| Formula | Space group | System | Functional | Remark | Result | experiment |
|---|---|---|---|---|---|---|
| orthorhombic Tl2Pd3P4O14 | Imma | - | r2SCAN shifted to the HSE06 gap | - | refractive index at long wavelengths 1.84; electronic permittivity 3.39; refractive index at 589 nm 1.89; birefringence at long wavelengths 0.033; birefringence at 589 nm 0.047; Abbe number 25 | - |
| tetragonal GaSr2SbO6 | I4/m | point defect Fe_{Ga}, growth conditions giving the lowest defect formation energy | r2SCAN with HSE06 band edges | - | formation energy with Fermi level at valence band top (charge -1) 3.84 eV | - |
| Y3Rh2In | P4/mmm | - | PET-OMAD-S (machine-learned potential) | - | lowest optical phonon at the zone centre (negative if imaginary) 61.17 cm⁻¹ | - |
| rhombohedral TlAgC2O6 | R-3 | - | r²SCAN | - | formation energy -1.1 eV/atom | - |
| rhombohedral ZnAuPdY | R3m | - | r²SCAN | - | shear modulus 31.3 GPa; Young's modulus 84.7 GPa; Poisson ratio 0.35; density 9.83 g/cm³; hydrostatic bulk modulus 91.3 GPa; universal anisotropy index 0.70 | - |
| orthorhombic Ta2ZnO6 | Imm2 | - | r2SCANh | - | volume 12 Å³/atom | Ta2ZnO6 (Pbcn): volume 11.32 Å³/atom (diffraction) |
| monoclinic PuMn3Li2S6 | C2/m | - | r²SCAN | - | band centre from the valence band top (filled shells, S 3p) -3.07 eV | - |
| Sr2PtGa4Ge3 | P-4m2 | - | r²SCAN | - | reflectance (450 nm) 56 %; reflectance (550 nm) 59 %; reflectance (633 nm) 59 %; reflectance (650 nm) 58 % | - |
| CuTaO3F | P-1 | at 300 K | r²SCAN | - | frequency below which heat is carried in 100 nm grains (50%) 79 cm-1; frequency below which heat is carried in 100 nm grains (90%) 290 cm-1 | - |
| Mg5AgSn4 | P4/mmm | - | r²SCAN | - | colour CIELAB (L*) 92; colour CIELAB (a*) -1; colour CIELAB (b*) 2; colour CIELAB (C*) 2 | - |
| Ni5Rh2Cu | I4/mmm | - | r²SCAN | - | unscreened plasma energy of free electrons 5.78 eV; least unscreened plasma energy over polarisations 5.34 eV; plasmonic quality −ε1/ε2 at 633 nm 0.76; sunlight absorbed by an opaque piece 25 %; daylight through a 10 nm film 18 %; width of hyperbolic range 0.00 eV | - |
| tetragonal NiMg3Sc4 | P4/mmm | - | r²SCAN | - | permittivity at 633 nm (ε1) -4.8; permittivity at 633 nm (ε2) 12 | - |
| tetragonal Ga3Li3Te2S4 | I-42d | - | r²SCAN | - | bulk modulus 40 GPa | - |
| RbUTaS6 | P312 | - | r2SCAN+rVV10 | - | calculated least direct gap with spin-orbit coupling 1.02 eV | - |
| monoclinic HfO2 | - | Al_{Hf}–Ti_{Hf} pair | HSE | shallow levels aren't counted | lowest stable charge -3 e | - |
| monoclinic MnP2O6 | C2/c | 300 K | r2SCAN+U | - | lattice thermal conductivity (a) 2.7 W/(m K); lattice thermal conductivity (b) 2.5 W/(m K); lattice thermal conductivity (c) 7.6 W/(m K) | - |
| hexagonal GaNiEr3S7 | P6_3 | - | r2SCAN and HSE06 | - | largest shear thickness coupling k2 2.2 %; largest clamped film e31f 0.44 C/m²; largest harvesting figure 1.5 GPa | - |
| rhombohedral W2Ta5 | R-3m | - | Eliashberg theory (on r2SCAN's linear response, with PBEsol's spin-orbit correction) | - | Sommerfeld coefficient γ in r2SCAN, with any correction for spin-orbit coupling 24.30 mJ/(mol K²); superconducting temperature by anisotropic Eliashberg theory in r2SCAN, with any correction for spin-orbit coupling 2.3 K; electron-phonon coupling λ in r2SCAN, with any correction for spin-orbit coupling 0.57; superconducting temperature by isotropic Eliashberg theory in r2SCAN, with any correction for spin-orbit coupling 2.1 K; spread of the superconducting gap over the Fermi surface in r2SCAN, with any correction for spin-orbit coupling 43 %; London penetration depth without defects in r2SCAN, with any correction for spin-orbit coupling 40 nm | - |
| tetragonal Y2Ge2O7 | - | (100)-oriented surface, outermost layer O (out of YGeO2), subsurface a half-occupied layer of O, a half-occupied layer of O, YGeO (out of YGeO2) and Y, from the bulk band edges | HSE | - | surface ionization energy 8.8 eV | - |
| orthorhombic UO2Cl2 | Pnma | point defect V_{Cl} | r2SCAN with HSE06 band edges | further charges may be stable | unpaired electrons (charge +1) 0.00; unpaired electrons (charge 0) 1 | - |
| hafnon (HfSiO4) | - | V_{Hf}–H_{i} pair | HSE | the host may rearrange around v_Hf–H_i(+2) | net spin moment (charge +2) 1 μB | - |
| triclinic C15H19NO3S | P-1 | - | r2SCAN+rVV10 | - | field gradient Vzz (N) -10.1 ×10²¹ V/m²; field gradient's asymmetry (N) 0.32; quadrupole coupling size (N) 4.99 MHz; highest NQR line (N) 4.14 MHz; field gradient Vzz (S) -26.4 ×10²¹ V/m²; field gradient's asymmetry (S) 0.61 | - |
| hexagonal Ni3Pt3Ge2Si | P-62m | - | GGA-PBEsol | - | density of states within about 0.2 eV of the Fermi level 0.286 states/eV per atom; shear modulus (Hill average) 60.19 GPa; Young's modulus (Hill average) 165.0 GPa; elastic constant C11 283.0 GPa; elastic constant C12 168.4 GPa; elastic constant C13 190.4 GPa | - |
| monoclinic Pb2Rb2Se3 | C2/c | - | r²SCAN | - | magnetic moment 0.0 μB/atom | - |